YAlGe in Cmcm; PBEsol; volume 21.7 Å³/atom [expt.: volume = 20.31 Å³/atom (diffraction)]
Fe$_2$SiO$_4$ in I$\bar{4}$2d; r2SCAN+U; density 4.11 g/cm³; energy above competing phases 30 meV/atom [expt.: Fe2SiO4 (fayalite, Pnma): density = 4.393 g/cm³ (298 K)]
Sr2HgSn in Fm-3m; B3PW91; calculated band gap 0.99 eV
Cd$_2$B$_2$O$_5$ in P$\bar{1}$, mercury replacing boron (site 1 of 2), 1 in 8; HSE06; lattice constant a 3.491 Å; lattice constant b 6.586 Å; lattice constant c 10.08 Å; mean distance from the doped site to its 3 nearest neighbours 2.139 Å; change in volume per atom 5.737 %